Computed values

| Compound | Space group | Case | experiment | Theory | Remark | Result |
|---|---|---|---|---|---|---|
| ZnV2O6 | Pbcn | Cl on O's site, site 8d at 0.08 0.12 0.6, in the growth that favours it most | - | r2SCAN with HSE06 band edges | - | formation energy at the VBM for charge state +1 -0.29 eV; formation energy at the VBM for charge state 0 2.12 eV |
| ordered Sn0.25Ge0.75Se | Cm | - | - | r2SCAN+rVV10 | - | density 4.683 g/cm³; average nearest-neighbour interatomic distance 2.562 Å; unit cell dimension a 15.61 Å; b-axis lattice constant 3.701 Å; c-axis length 11.12 Å; β (conventional cell) 133.9 degrees |
| Cu2Au3 | P-3m1 | +3.6% uniaxial strain along [11-20] | - | EAM (force field) | - | energy relative to the unstrained structure 0.995 meV atom⁻¹; tension-positive uniaxial stress 0.843 GPa |
| Cs2C2O4 (110) | P21/c | - | - | r2SCAN+rVV10 | - | surface energy 0.3 J/m² |
| Ba3SbBO3 | P63/mmc | Sb-121 Moessbauer spectrometry | - | r2SCAN+rVV10 | - | Sb Mössbauer isomer shift with respect to InSb 1.37 mm/s; nuclear quadrupole coupling constant of antimony 0.02 mm/s; Vzz(Sb) -0.051 ×10²¹ V/m²; antimony electric field gradient (EFG) asymmetry parameter 0.00 |
| VSc3Na4Te8 | R-3m | - | - | r2SCAN+rVV10 | - | Vzz(Sc) -0.52 ×10²¹ V/m²; scandium electric field gradient (EFG) asymmetry parameter 0.37; absolute value of the nuclear quadrupole coupling constant of scandium 2.77 MHz; highest pure quadrupole resonance frequency of scandium 0.584 MHz; Vzz(V) -3.44 ×10²¹ V/m²; vanadium electric field gradient (EFG) asymmetry parameter 0.04 |
| B3N2Sb | R32 | - | - | rev-vdW-DF2 | - | second-order elastic constant C13 4.97 GPa; second-order elastic constant C33 28.02 GPa; second-order elastic constant C44 0.48 GPa; ν_VRH 0.268 |
| AlPt6Ni5 | C2/m | - | - | r²SCAN | - | nickel 3d density of states at the Fermi energy per eV per nickel atom 1.05; platinum 5d density of states at the Fermi energy per eV per platinum atom 0.42; aluminum 3p density of states at the Fermi energy per eV per aluminum atom 0.17 |
| ZnCu2SiTeS3 | Cm | - | - | r²SCAN | - | Vzz(Cu) 2.14 ×10²¹ V/m²; copper electric field gradient (EFG) asymmetry parameter 0.62; absolute value of the nuclear quadrupole coupling constant of copper 11.4 MHz; highest pure quadrupole resonance frequency of copper 6.05 MHz; Vzz(Zn) 2.77 ×10²¹ V/m²; zinc electric field gradient (EFG) asymmetry parameter 0.40 |
| C22H24Eu2O16 | P-1 | - | - | r2SCAN+rVV10 | - | C24 1.5 GPa; C25 -2.5 GPa; C26 4.6 GPa; C34 14.2 GPa; C35 -5.5 GPa; C36 -2.8 GPa |
| YSbS3 | Pnma | no spin | - | r2SCAN+rVV10 | - | enthalpy of formation -1.3 eV atom⁻¹ |
| AlN | - | pair made of calcium at the aluminum position and oxygen at the nitrogen position | - | HSE06 | - | binding energy Eb for (Ca_Al–O_N)¹⁺ from Ca_Al⁰ + O_N¹⁺ (energy cost of separating the pair) 0.94 eV; binding energy Eb for (Ca_Al–O_N)⁰ from Ca_Al¹⁻ + O_N¹⁺ (energy cost of separating the pair) 1.45 eV |
| Li5Fe5Ti2O12 | P1 | - | - | r²SCAN | - | enthalpy of formation -2.2 eV atom⁻¹ |
| SnSr2 | Pnma | barium at the strontium position, site 4c at 0.02 0.25 0.18, in the growth that favours it most | - | r2SCAN with HSE06 band edges | - | formation energy at the VBM for charge state 0 0.10 eV |
| Cr3CoP6Te2O24 | P1 | - | - | r2SCAN+U | - | B/G ratio 1.45; longitudinal wave velocity 5.38 km/s; shear wave velocity 3.23 km/s; mean sound speed 3.57 km/s; Debye temperature (ΘD) 457 K; theoretical minimum κL 1.2 W m-1 K-1 |
| EuPd15Se32 | P1 | - | - | r2SCAN+rVV10 | the magnetic order is undecided | magnetic moment 0.1 Bohr magnetons per atom |
| TiScN2 | R-3m | - | - | r²SCAN | - | density 4.87 g/cm³; formation energy with respect to competing phases -1 meV atom⁻¹; E_coh 6.64 eV atom⁻¹ |
| InAlS3 | P61 | - | - | r²SCAN | - | rigidity modulus 19 GPa; elastic modulus 47 GPa |
| GaCa2Sr | Pnma | - | - | r²SCAN | - | mean Bader charge on strontium atoms 1.10 e; mean Bader charge on calcium atoms 1.04 e; mean Bader charge on gallium atoms -3.18 e |
| YbNaCs2F6 | Fm-3m | - | a = 9.016 Å (powder X-ray diffraction) | HSE06 | - | density 5.185 g/cm³; average nearest-neighbour interatomic distance 2.367 Å; unit cell dimension a 9.035 Å; average distance from the F site to its 2 nearest neighbors 2.259 Å |
| Au12Ge (001) | Im-3 | 3.8 Å film | - | HSE06 | doubtful | DOS near EF (about ±0.2 eV) 0.336 states/eV per atom |
| rock-salt SrO | - | carbon at the oxygen position | - | r2SCAN with HSE06 band edges | further charges may be stable | number of unpaired electrons in the +4 charge state 0.00; number of unpaired electrons in the 0 charge state 2; number of unpaired electrons in the -1 charge state 1; number of unpaired electrons in the -2 charge state 0.00 |
| rock-salt CdTe | - | +1.6% uniaxial strain along [001] | - | r²SCAN | - | DOS near EF (about ±0.2 eV) 0.410 states/eV per atom; mean Fermi velocity ⟨vF⟩ 5.027 10⁵ m/s; energy relative to the unstrained structure 1.435 meV atom⁻¹; tension-positive uniaxial stress 1.107 GPa |
| La4Pd3Ga | Pmm2 | (001) surface, ending in La over Pd, Pd, La and La | - | r²SCAN | - | work function 2.5 eV |
| CuBaF4 | Cmc21 | - | - | r2SCAN shifted to the HSE06 gap | - | refractive index along the a axis at 589 nm 1.52; refractive index along the b axis at 589 nm 1.58; nc(589 nm) 1.59 |
| Ag2NiPd9 | P4/mmm | -3% biaxial strain in the (001) plane | - | PBEsol | - | DOS near EF (about ±0.4 eV) 1.262 states/eV per atom; spin polarization ratio near the Fermi energy -18.61 %; energy relative to the unstrained structure 16.01 meV atom⁻¹; avg. in-plane stress (+ = tension) -6.342 GPa |
| Ir3Rh3Zr2 | Pmmm | - | - | r²SCAN | - | color coordinate L* 77; a* (CIELAB colour) 8; CIELAB b* (+ yellow, − blue) -2; CIELAB chroma C* 8 |
| MoTe2 | P-6m2 | - | - | r2SCAN + spin-orbit coupling | The undoped crystal's own electrons and holes change the coefficient by 10 μV/K or more up to 10¹⁹ per cm³ at 900 K, and the second set's often at heavier doping and lower temperature too. Those values hang on the gap, and on giving electrons and holes the same relaxation time. r2SCAN usually makes a gap too narrow. HSE06 gives these bands a gap of 1.25 eV | Seebeck coefficient S of the undoped material at 600 K -212 μV/K; Seebeck coefficient S of the undoped material at 900 K -170 μV/K |
| V3Y2O9 | P21 | - | - | r2SCAN+U | - | V–O nearest-neighbor distance 1.73 Å; Y–O nearest-neighbor distance 2.21 Å |
| La2B4O9 | P-1 | - | - | r²SCAN | - | C45 -6.0 GPa; C46 -0.5 GPa; C56 -23.6 GPa |
| PtSrTeO6 | P312 | -4.5% biaxial strain in the (0001) plane, other dimensions held | - | PBEsol | - | energy relative to the unstrained structure 64.67 meV atom⁻¹; avg. in-plane stress (+ = tension) -17.76 GPa |
| TiSi2(010) [Cmcm]/pyrochlore Bi2Ir2O7(100) interface | - | - | - | r2SCAN+rVV10 | - | work of separation 2.76 J/m²; closest atomic contact across the interface 1.76 Å; V_CPD -0.66 eV |